Crystal	Space group	Case	Functional	Remark	Result	experiment
La$_2$AuZn$_3$	Pmm2	-	DFT-r2SCAN	-	density of states at the Fermi energy 0.83 per eV per atom	-
amorphous Y-Al-Hf-O (cation ratio Y:Al:Hf = 72:15:13)	-	-	r2SCAN+rVV10	a learned potential made the glass	mass density 5.603 g/cc; Young's modulus 126.383 GPa; mean cation coordination number 6.124; average bond length 2.216 Å; formation energy -3.752 eV per atom	-
SnPb$_3$S$_3$Se	Pmmm	-	HSEsol	-	volume per atom 25.9 Å³ per atom	-
FeRhIr	P3m1	-	DFT-r2SCAN	-	calculated bandgap 0.00 eV	-
Zr$_9$Co$_7$In$_{14}$	Fm$\bar{3}$m	-	DFT-r2SCAN	-	phonon cut-off frequency ν$_{max}$ 239 cm⁻¹; mean vibrational frequency 141 cm⁻¹; θ$_D$ (from mean phonon frequency) 270 K; largest phonon band gap 0 cm⁻¹; zero-point energy 26.2 meV atom⁻¹; mass-specific isochoric heat capacity at 298 K 0.252 J g⁻¹ K⁻¹	-
cesium tetrabromocadmate (Cs$_2$CdBr$_4$)	Pnma	-	r2SCAN+rVV10	-	nearest-neighbour Cd–Br distance 2.58 Å; nearest-neighbour Cs–Br distance 3.60 Å	-
GeAs$_2$Te$_4$	R$\bar{3}$m	p-type conduction	r2SCAN with spin–orbit coupling	The undoped crystal's own electrons and holes change the coefficient by 10 μV/K or more up to 10¹⁸ per cm³ at 300 K, up to 10¹⁹ at 600 K and up to 10²⁰ at 900 K, and the second set's often at heavier doping and lower temperature too. Those values, of which some even have their sign reversed, hang on the gap, and on giving electrons and holes the same relaxation time. r2SCAN usually makes a gap too narrow. HSE06 gives these bands a gap of 0.31 eV	S at carrier concentration 1e+19 cm⁻³ and T = 300 K 213 μV K⁻¹; S at carrier concentration 1e+20 cm⁻³ and T = 300 K 108 μV K⁻¹; S at carrier concentration 1e+21 cm⁻³ and T = 300 K 41 μV K⁻¹	-
CdNbIr$_2$	P4/mmm	-	BEEF-vdW	-	minimum optical phonon frequency ω$_{min}$ at the Γ point (imaginary modes negative) 70.35 cm⁻¹	-
HgIn2ThBr6	P1, no. 1	-	r2SCAN+rVV10	-	number of electrons in occupied 5d states per Hg atom 9.9; centre of gravity of the occupied Hg 5d states with respect to the Fermi energy -7.03 eV; number of electrons in occupied 5s states per In atom 1.5; centre of gravity of the occupied In 5s states with respect to the Fermi energy -4.86 eV; number of electrons in occupied 5p states per In atom 1.4; number of electrons in occupied 6d states per Th atom 2.1	-
cubic gallium phosphide	-	mobile electrons	HSE06 with spin–orbit coupling	-	maximum PF/τ at 600 K with a Seebeck coefficient of at least 100 μV/K in magnitude 57 ×10¹⁰ W/(m K² s)	-
tricopper arsenide (Cu$_3$As)	P6$_3$cm	-	DFT-r2SCAN	-	volume per atom 13.3 Å³ per atom	Cu3As (P-3c1): volume 13.48 Å³/atom (diffraction)
zinc-blende indium phosphide	-	$\mathrm{Se_{P}}$	DFT-HSE06	shallow levels aren't counted	only stable charge state 1 e	-
Cu$_2$ZnO$_4$	I4$_1$/a	-	r2SCAN shifted to the HSE06 gap	-	static refractive index n(0) 2.93; electronic part of the relative permittivity (ε$_{el}$) 8.59; refractive index at 589 nm 3.67; birefringence Δn at long wavelengths 0.508; birefringence at 589 nm 0.567; photon energy at which the direct absorption coefficient reaches 1 μm⁻¹ 2.08 eV	-
Ca$_2$RuCu$_3$Ge$_4$	P$\bar{4}$m2	-	DFT-r2SCAN	-	nearest-neighbour Cu–Ge distance 2.41 Å; nearest-neighbour Ru–Ge distance 2.46 Å; nearest-neighbour Ca–Cu distance 3.11 Å	-
ordered W$_{0.25}$Mo$_{0.75}$	Fm$\bar{3}$m	-	DFT-r2SCAN	-	G 137 GPa; Young's modulus 354 GPa; Poisson's ratio ν 0.29; ρ 12.5 g/cc; K 285 GPa; elastic anisotropy index Aᵁ 0.19	-
Ba2Cu(OH)6	P21/c	-	DFT-r2SCAN	-	one-dimensional rms displacement of Ba atoms at 0 K 0.039 Å; one-dimensional rms displacement of Cu atoms at 0 K 0.045 Å; one-dimensional rms displacement of O atoms at 0 K 0.068 Å; one-dimensional rms displacement of H atoms at 0 K 0.135 Å	-
NiRhRuO$_6$	P$\bar{3}$1c	-	r2SCAN+U	-	EFG V$_{zz}$ (Ni) -0.61 ×10²¹ V/m²; EFG asymmetry (Ni) 0.00; magnitude of the Ni quadrupole coupling constant 2.39 MHz; highest-frequency Ni NQR line 1.19 MHz; EFG V$_{zz}$ (Rh) 1.81 ×10²¹ V/m²; EFG asymmetry (Rh) 0.00	-
LaAg2Zn3	P6/mmm	-	DFT-r2SCAN	-	volume per atom 19.2 Å³ per atom	-
Ca$_2$Ni$_4$CuGe$_3$	P$\bar{4}$m2	-	DFT-r2SCAN	-	plasma frequency 4.68 eV; r.m.s. Fermi speed 4.76 ×10⁵ m/s; electrical resistivity times electron MFP 11.0 ×10⁻¹⁶ Ω m²; plasma frequency along the direction where it is lowest 3.76 eV; highest plasma frequency ω$_p$ in any direction 5.07 eV; resistivity–mean free path product along the best axis 9.10 ×10⁻¹⁶ Ω m²	-
Sr2VBr6	C2/m	temperature: 300	r2SCAN+U+rVV10	without scattering by spins	phonon thermal conductivity at 300 K in the direction of best heat conduction, from r2SCAN+U with van der Waals interactions 2.5 W m⁻¹ K⁻¹; average lattice thermal conductivity of the isotopically pure crystal at 300 K (BTE, r2SCAN+U) 1.79 W m⁻¹ K⁻¹; κ$_{ph}$,a (300 K, r2SCAN+U BTE) 1.47 W m⁻¹ K⁻¹; lattice contribution to the thermal conductivity along b at 300 K (Peierls–Boltzmann equation, r2SCAN with a Hubbard U correction) 2.53 W m⁻¹ K⁻¹; κ$_{ph}$ ∥ c (300 K, BTE, r2SCAN with Hubbard U) 1.36 W m⁻¹ K⁻¹	-
Li$_2$TiS$_3$	R$\bar{3}$	-	DFT-HSE06	without LO-TO splitting	highest optical phonon frequency at Γ 447 cm⁻¹	-
ScW	P4/nmm	on the lattice of TiW	optB88-vdW	-	calculated bandgap 0.00 eV	-
Pb$_3$VCl$_8$	C222	-	r2SCAN+U+rVV10	-	effective DOS N$_v$ (T = 300 K) 1.1e+20 cm^-3; splitting between the top valence band and the next same-spin band 0.03 eV; separation of the valence-band edges of the two spin channels 1.23 eV	-
Cu4CdZnSn2S8	P-42m	Al on Zn's site	DD-RSH-CAM	-	(0/+1) CTL above the VBM 1.52 eV; (0/+1) CTL below the CBM 0.01 eV	-
rubidium hexachlorouranate(IV)	No. 14	-	r2SCAN+U	-	net spin moment 0.22 μ_B/atom	-
Ti$_5$TaO$_{12}$	C2/m	-	r2SCAN+U	has imaginary modes; without LO-TO splitting	highest optical phonon frequency at Γ 823 cm⁻¹	-
ordered In$_{0.5}$Al$_{0.5}$Sb	P3m1	-	PET-OMAD-S (machine-learned potential)	-	formation energy -0.08 eV per atom	-
Ti$_2$CN	R$\bar{3}$m	(10$\bar{1}$1) facet, terminated by a half layer of N over Ti	DFT-r2SCAN	-	WF 4.09 eV	-
Cu$_2$MgSiSe$_4$	I$\bar{4}$2m	-	DFT-r2SCAN	-	nearest-neighbour Si–Se distance 2.30 Å; nearest-neighbour Cu–Se distance 2.41 Å; nearest-neighbour Mg–Se distance 2.59 Å	-
La$_6$Rh$_3$P	P2$_1$/m	-	DFT-r2SCAN	-	EFG V$_{zz}$ (P) 1.46 ×10²¹ V/m²; EFG asymmetry (P) 0.02	-
Na$_3$La$_2$PuTe$_6$	C2/m	-	r2SCAN+rVV10 shifted to the HSE06 gap	-	n(589 nm, E ⊥ ab) 2.53; n (E ∥ b, λ = 589 nm) 2.76; refractive index n$_a$ at 589 nm 2.76	-
BaSr2In6O12	P-6	-	DFT-HSE06	-	calculated bandgap 3.46 eV	-